First-principles data

| Compound | Symmetry | Theory | Result | measured |
|---|---|---|---|---|
| monoclinic LaCoAsO₆ | C2, #5 | r2SCAN+U shifted to the HSE06 gap | long-wavelength refractive index 2.19; high-frequency dielectric constant ε_∞ 4.81; real part of the complex refractive index at 589 nm 2.31; Δn(λ → ∞) 0.149; birefringence (λ = 589 nm) 0.202; Abbe's number 12 | - |
| C18H22N4O8 | P-1 | r2SCAN+rVV10 shifted to the HSE06 gap | long-wavelength refractive index 1.83; high-frequency dielectric constant ε_∞ 3.36; real part of the complex refractive index at 589 nm 1.92; Δn(λ → ∞) 0.567; birefringence (λ = 589 nm) 0.699; Abbe's number 10 | - |
| tetragonal Ca₃CdS₄ | P4/mmm, #123 | r2SCAN shifted to the HSE06 gap | long-wavelength refractive index 2.29; high-frequency dielectric constant ε_∞ 5.26; real part of the complex refractive index at 589 nm 2.42; Δn(λ → ∞) 0.018; birefringence (λ = 589 nm) 0.028; energy at which direct absorption first reaches 1 per micrometre 2.90 eV | - |
| monoclinic Tl₂PuO₂Cl₄ | C2/m, #12 | r2SCAN+rVV10 shifted to the HSE06 gap | long-wavelength refractive index 2.06; high-frequency dielectric constant ε_∞ 4.23; real part of the complex refractive index at 589 nm 2.21; Δn(λ → ∞) 0.025; birefringence (λ = 589 nm) 0.146; energy at which direct absorption first reaches 1 per micrometre 2.23 eV | - |
| BaAgB3S6 | Cc | r2SCAN shifted to the HSE06 gap | long-wavelength refractive index 2.15; high-frequency dielectric constant ε_∞ 4.64; real part of the complex refractive index at 589 nm 2.26; Δn(λ → ∞) 0.378; birefringence (λ = 589 nm) 0.453; Abbe's number 14 | - |
| tetragonal LaGaO₂S | P4mm, #99 | r2SCAN shifted to the HSE06 gap | long-wavelength refractive index 2.16; high-frequency dielectric constant ε_∞ 4.66; real part of the complex refractive index at 589 nm 2.23; Δn(λ → ∞) 0.051; birefringence (λ = 589 nm) 0.069; energy at which direct absorption first reaches 1 per micrometre 3.07 eV | - |
| triclinic C₇H₅Cl₂FN₂O₃ | P1̄, #2 | r2SCAN+rVV10 shifted to the HSE06 gap | long-wavelength refractive index 1.76; high-frequency dielectric constant ε_∞ 3.09; real part of the complex refractive index at 589 nm 1.79; Δn(λ → ∞) 0.339; birefringence (λ = 589 nm) 0.379; Abbe's number 28 | - |
| rhombohedral CrSn₃(PO₄)₆ | R3, #146 | r2SCAN shifted to the HSE06 gap | long-wavelength refractive index 2.11; high-frequency dielectric constant ε_∞ 4.46; real part of the complex refractive index at 589 nm 2.80; Δn(λ → ∞) 0.056; birefringence (λ = 589 nm) 0.646; energy at which direct absorption first reaches 1 per micrometre 1.66 eV | - |
| Li2Pb3HfS6 | C2/m | r2SCAN shifted to the HSE06 gap | long-wavelength refractive index 2.88; high-frequency dielectric constant ε_∞ 8.30; real part of the complex refractive index at 589 nm 3.21; Δn(λ → ∞) 0.236; birefringence (λ = 589 nm) 0.353; energy at which direct absorption first reaches 1 per micrometre 2.51 eV | - |
| orthorhombic SrCu₂GeSe₄ | Pmn2₁, #31 | r2SCAN+rVV10 shifted to the HSE06 gap | long-wavelength refractive index 2.73; high-frequency dielectric constant ε_∞ 7.46; real part of the complex refractive index at 589 nm 3.24; Δn(λ → ∞) 0.122; birefringence (λ = 589 nm) 0.317; energy at which direct absorption first reaches 1 per micrometre 1.81 eV | - |
| monoclinic Hf₂Rh₂SbAs | Pm, #6 | r2SCAN shifted to the HSE06 gap | long-wavelength refractive index 3.82; high-frequency dielectric constant ε_∞ 14.6; real part of the complex refractive index at 589 nm 4.45; Δn(λ → ∞) 0.004; birefringence (λ = 589 nm) 0.007; energy at which direct absorption first reaches 1 per micrometre 1.38 eV | - |
| tetragonal Tl₂NbBr₄F₂ | I4/mmm, #139 | r2SCAN+rVV10 shifted to the HSE06 gap | long-wavelength refractive index 2.09; high-frequency dielectric constant ε_∞ 4.35; real part of the complex refractive index at 589 nm 2.17; Δn(λ → ∞) 0.085; birefringence (λ = 589 nm) 0.111; energy at which direct absorption first reaches 1 per micrometre 2.72 eV | - |
| triclinic C₁₂H₂₁NO₂ | P1̄, #2 | r2SCAN+rVV10 shifted to the HSE06 gap | long-wavelength refractive index 1.63; high-frequency dielectric constant ε_∞ 2.66; real part of the complex refractive index at 589 nm 1.65; Δn(λ → ∞) 0.179; birefringence (λ = 589 nm) 0.205; Abbe's number 41 | - |
| NbV3(PO4)6 | P1 | r2SCAN+U shifted to the HSE06 gap | long-wavelength refractive index 1.99; high-frequency dielectric constant ε_∞ 3.96; real part of the complex refractive index at 589 nm 2.66; Δn(λ → ∞) 0.074; birefringence (λ = 589 nm) 1.160; energy at which direct absorption first reaches 1 per micrometre 2.08 eV | - |
| tetragonal BaCaMn₂O₅ | P4/mmm, #123 | r2SCAN+U shifted to the HSE06 gap | long-wavelength refractive index 2.17; high-frequency dielectric constant ε_∞ 4.69; real part of the complex refractive index at 589 nm 2.26; Δn(λ → ∞) 0.158; birefringence (λ = 589 nm) 0.191; Abbe's number 16 | - |
| C5H16NO5P | P-1 | r2SCAN+rVV10 shifted to the HSE06 gap | long-wavelength refractive index 1.54; high-frequency dielectric constant ε_∞ 2.37; real part of the complex refractive index at 589 nm 1.55; Δn(λ → ∞) 0.023; birefringence (λ = 589 nm) 0.023; Abbe's number 83 | - |
| orthorhombic Cs₂Pa₂S₅ | Cmce, #64 | r2SCAN+rVV10 shifted to the HSE06 gap | long-wavelength refractive index 3.32; high-frequency dielectric constant ε_∞ 11.0; real part of the complex refractive index at 589 nm 2.31; Δn(λ → ∞) 1.314; birefringence (λ = 589 nm) 0.184; energy at which direct absorption first reaches 1 per micrometre 0.73 eV | - |
| Ba2VN3 | Cmcm | r2SCAN shifted to the HSE06 gap | long-wavelength refractive index 2.54; high-frequency dielectric constant ε_∞ 6.47; real part of the complex refractive index at 589 nm 2.92; Δn(λ → ∞) 0.081; birefringence (λ = 589 nm) 0.286; energy at which direct absorption first reaches 1 per micrometre 2.16 eV | - |
| C9H4Cl6O4 | P21 | r2SCAN+rVV10 shifted to the HSE06 gap | long-wavelength refractive index 1.70; high-frequency dielectric constant ε_∞ 2.90; real part of the complex refractive index at 589 nm 1.73; Δn(λ → ∞) 0.091; birefringence (λ = 589 nm) 0.097; Abbe's number 41 | - |
| orthorhombic Rb₂Te₃ | Pnma, #62 | r2SCAN+rVV10 shifted to the HSE06 gap | long-wavelength refractive index 2.78; high-frequency dielectric constant ε_∞ 7.70; real part of the complex refractive index at 589 nm 4.21; Δn(λ → ∞) 1.297; birefringence (λ = 589 nm) 3.475; energy at which direct absorption first reaches 1 per micrometre 1.94 eV | - |
| orthorhombic C₄H₆N₂O | Fdd2, #43 | r2SCAN+rVV10 shifted to the HSE06 gap | long-wavelength refractive index 1.68; high-frequency dielectric constant ε_∞ 2.82; real part of the complex refractive index at 589 nm 1.71; Δn(λ → ∞) 0.190; birefringence (λ = 589 nm) 0.206; Abbe's number 33 | - |
| CsBeMnS3 | Cmcm | r2SCAN shifted to the HSE06 gap | long-wavelength refractive index 2.39; high-frequency dielectric constant ε_∞ 5.69; real part of the complex refractive index at 589 nm 2.83; Δn(λ → ∞) 0.342; birefringence (λ = 589 nm) 1.053; energy at which direct absorption first reaches 1 per micrometre 2.18 eV | - |
| tetragonal lithium calcium silicate | I4̄2m, #121 | r2SCAN shifted to the HSE06 gap | long-wavelength refractive index 1.67; high-frequency dielectric constant ε_∞ 2.80; real part of the complex refractive index at 589 nm 1.69; Δn(λ → ∞) 0.020; birefringence (λ = 589 nm) 0.022; Abbe's number 66 | - |
| orthorhombic CsYCoS₃ | Cmcm, #63 | r2SCAN+rVV10 shifted to the HSE06 gap | long-wavelength refractive index 2.18; high-frequency dielectric constant ε_∞ 4.77; real part of the complex refractive index at 589 nm 2.33; Δn(λ → ∞) 0.220; birefringence (λ = 589 nm) 0.338; energy at which direct absorption first reaches 1 per micrometre 2.57 eV | - |
| Na2SeO4 | Fddd | r2SCAN shifted to the HSE06 gap | long-wavelength refractive index 1.60; high-frequency dielectric constant ε_∞ 2.54; real part of the complex refractive index at 589 nm 1.61; Δn(λ → ∞) 0.035; birefringence (λ = 589 nm) 0.037; Abbe's number 55 | refractive index 1.506 (powder, at 589 nm, least principal value, grain immersion) |
| monoclinic YBr₂Cl | C2/m, #12 | r2SCAN+rVV10 shifted to the HSE06 gap | long-wavelength refractive index 1.81; high-frequency dielectric constant ε_∞ 3.27; real part of the complex refractive index at 589 nm 1.85; Δn(λ → ∞) 0.049; birefringence (λ = 589 nm) 0.055; Abbe's number 30 | - |
| ZnMnO3 | R-3 | r2SCAN+U shifted to the HSE06 gap | long-wavelength refractive index 2.42; high-frequency dielectric constant ε_∞ 5.84; real part of the complex refractive index at 589 nm 2.56; Δn(λ → ∞) 0.091; birefringence (λ = 589 nm) 0.107; Abbe's number 13 | - |
| KLi2AgI4 | I-42m | r2SCAN shifted to the HSE06 gap with spin–orbit coupling | long-wavelength refractive index 1.92; high-frequency dielectric constant ε_∞ 3.70; real part of the complex refractive index at 589 nm 1.98; Δn(λ → ∞) 0.061; birefringence (λ = 589 nm) 0.068; Abbe's number 21 | - |
| Ca4ReN5 | I4 | r2SCAN shifted to the HSE06 gap | long-wavelength refractive index 2.68; high-frequency dielectric constant ε_∞ 7.18; real part of the complex refractive index at 589 nm 3.04; Δn(λ → ∞) 0.399; birefringence (λ = 589 nm) 0.693; energy at which direct absorption first reaches 1 per micrometre 2.58 eV | - |
| orthorhombic Hg₃PuO₂F₆ | Cmmm, #65 | r2SCAN+rVV10 shifted to the HSE06 gap | long-wavelength refractive index 1.88; high-frequency dielectric constant ε_∞ 3.53; real part of the complex refractive index at 589 nm 1.92; Δn(λ → ∞) 0.251; birefringence (λ = 589 nm) 0.283; energy at which direct absorption first reaches 1 per micrometre 3.24 eV | - |
| tetragonal copper magnesium tin sulfide | I4̄2m, #121 | r2SCAN shifted to the HSE06 gap | long-wavelength refractive index 2.60; high-frequency dielectric constant ε_∞ 6.76; real part of the complex refractive index at 589 nm 2.85; Δn(λ → ∞) 0.124; birefringence (λ = 589 nm) 0.226; energy at which direct absorption first reaches 1 per micrometre 1.51 eV | - |
| triclinic C₇H₆S₅ | P1̄, #2 | r2SCAN+rVV10 shifted to the HSE06 gap | long-wavelength refractive index 2.15; high-frequency dielectric constant ε_∞ 4.61; real part of the complex refractive index at 589 nm 2.60; Δn(λ → ∞) 0.667; birefringence (λ = 589 nm) 1.028; energy at which direct absorption first reaches 1 per micrometre 2.23 eV | - |